## diamond (carbon), biaxially strained by +2% in the (001) plane, cell otherwise fixed
GW (G0W0@PBE) results
theoretical min. direct gap: 6.882 eV
experiment: unstrained C (diamond, Fd-3m): smallest direct gap 7.4 eV (298 K)

## wurtzite AlN in P63mc
HSE06@PBE results
theoretical min. direct gap: 5.525 eV
experiment: band gap 6.2 eV (wurtzite, 298 K)

## Mg3HgSe4 in P-43m
GW (G0W0@PBE) results
theoretical min. direct gap: 2.358 eV

## CsSb2Se4 in P-1
HSEsol results
theoretical min. direct gap: 1.843 eV

## Ag2TaNbO6 in R3
HSE06@PBE results
theoretical min. direct gap: 3.995 eV

## HfZr2S6, ultrathin sheet
HSE06@PBE results
theoretical min. direct gap: 2.259 eV

## rutile SnO2 in P42/mnm, started as rutile
TPSS results
theoretical min. direct gap: 0.973 eV
experiment: band gap 3.7 eV (n-type)

## AlBN2 in R3m, -0.8% biaxial strain in the (0001) plane
LDA results
theoretical min. direct gap: 3.819 eV

## Zr4GeO10 in R-3m
r²SCAN results
theoretical min. direct gap: 2.889 eV

## zinc-blende CdSe in F-43m, -1.6% uniaxial strain along [001]
HSE06@PBE results
theoretical min. direct gap: 1.333 eV
experiment: unstrained CdSe (sphalerite, F-43m): band gap 1.7 eV (300 K, direct)

## wurtzite zinc monosulfide in P6_3mc, biaxially strained by +1.6% in the (0001) plane, cell otherwise fixed
r²SCAN results
theoretical min. direct gap: 2.713 eV
experiment: unstrained ZnS (2H, P63mc): band gap 3.91 eV (2 K, gap at Gamma)

## tetragonal silicon(IV) sulfide
GGA-PBEsol results
theoretical min. direct gap: 3.008 eV

## Sc2In2AlN5 in I4mm
GGA-PBEsol results
theoretical min. direct gap: 0.469 eV

## Ga3NO3 in P6_3/m
vdW-DF-C09 results
remark: doubtful: the gap is so narrow that the bands may be crossed or inverted
theoretical min. direct gap: 0.016 eV

## Cd2HgSeTe2 in I-4m2
r²SCAN results
theoretical min. direct gap: 0.353 eV

## zincblende cadmium monosulfide in F-43m
GW (G0W0@PBE) results
theoretical min. direct gap: 2.145 eV
experiment: band gap 2.4 eV (sphalerite)

## GaAl2N3 in I4/mmm, +3% uniaxial strain along [100]
LDA results
theoretical min. direct gap: 2.787 eV
experiment: GaAl2N3 (alloy, P63mc): band gap 4.87 eV (film, optical transmittance and reflectance)

## 2H-AgInO2 in P63/mmc
GLLB-SC results
theoretical min. direct gap: 2.079 eV
experiment: AgInO2 (3-layer polytype, R-3m): smallest direct gap 3.0 eV (powder, diffuse reflectance)

## Sr2TiPbO6 in P4/mmm, at 6 gigapascals
PBE0 results
theoretical min. direct gap: 3.194 eV

## 2H-carborundum in P6_3mc, -2.4% [0001] uniaxial strain
PBE0@PBE results
theoretical min. direct gap: 5.548 eV
experiment: unstrained SiC (3C, F-43m): smallest direct gap 6.0 eV (298 K)

## Sc2InN3 in P-3m1
GW (G0W0@PBE) results
theoretical min. direct gap: 3.142 eV

## fluorite ceric oxide, (001) biaxial strain, ε = +1.5%
WC results
theoretical min. direct gap: 1.931 eV
experiment: unstrained CeO2 (cubic fluorite, Fm-3m): smallest direct gap 3.27 eV (powder, UV-vis absorption)

## cristobalite-type BPO4 in I-4, +1.5% biaxial strain in the (110) plane
HSE06@PBE results
theoretical min. direct gap: 9.585 eV

## PbCd2S2Se in P3m1
GGA-PBE results
theoretical min. direct gap: 1.351 eV